Calculated properties

- C15 Rh2Pu: PBEsol lattice parameter along the a axis 7.410 Å, density 14.69 g/cm^3, average nearest-neighbour interatomic distance 2.771 Å [observed: a = 7.488 Å (diffraction)]
- Zn3CdS3Se (No. 25): r²SCAN lattice parameter along the a axis 3.931 Å, cell length b 3.931 Å, length of lattice vector c 11.24 Å, density 4.626 g/cm^3, average nearest-neighbour interatomic distance 2.385 Å